Within PET-MAD, Reuss's bound at 300 K, on a structure that the potential relaxed and DFT didn't, rock-salt rubidium iodide is found to have a compression modulus of 9 GPa. In experiments on it, the bulk modulus is 11.1 GPa.
Within DFT (PBEsol), Sr2AuAs (space group R3m) is found to have a compression modulus of 32 GPa.
Ti4CN3 (space group P2/c) was studied in r2SCAN meta-GGA, where its compression modulus equals 286 GPa.
CsRb3S2 (space group P-4m2) was studied in DFT (PBEsol), where its compression modulus equals 17 GPa.
VPdN2 (space group I-42d) was studied in PET-OMat-S (machine-learned potential), where its compression modulus equals 173 GPa.
Within r2SCAN meta-GGA, Y2Ni4ZnP3 (space group P-4m2) is found to have a compression modulus of 153 GPa.
LaPd6Te2 (space group I4mm) was studied in r2SCAN meta-GGA, where its compression modulus equals 92 GPa.
CrAs (space group P63/mmc) was studied in r2SCAN meta-GGA, where its compression modulus equals 103 GPa.
Within r2SCAN+rVV10, Pb7Bi4Se13 (space group C2/m) is found to have a compression modulus of 45 GPa.
BaPdGe3 (space group I4mm) was studied in r2SCAN meta-GGA, where its compression modulus equals 75 GPa.
Within r2SCAN meta-GGA, Y2WCrC3 (space group Cm) is found to have a compression modulus of 151 GPa.
Within r2SCAN+rVV10, K3DyAs2S8 (space group C2/c) is found to have a compression modulus of 20 GPa.
ScSiSe3 (space group P-31m) was studied in r2SCAN+rVV10, where its compression modulus equals 31 GPa.
Within MACE-MPA-0 (machine-learned potential), Y2Ti2Rh3 (space group R-3m) is found to have a compression modulus of 56 GPa.
LuNiAl2 (space group Cmcm) was studied in r2SCAN meta-GGA, where its compression modulus equals 106 GPa.
Within r2SCAN meta-GGA, NiAlSi (space group F-43m) is found to have a compression modulus of 154 GPa.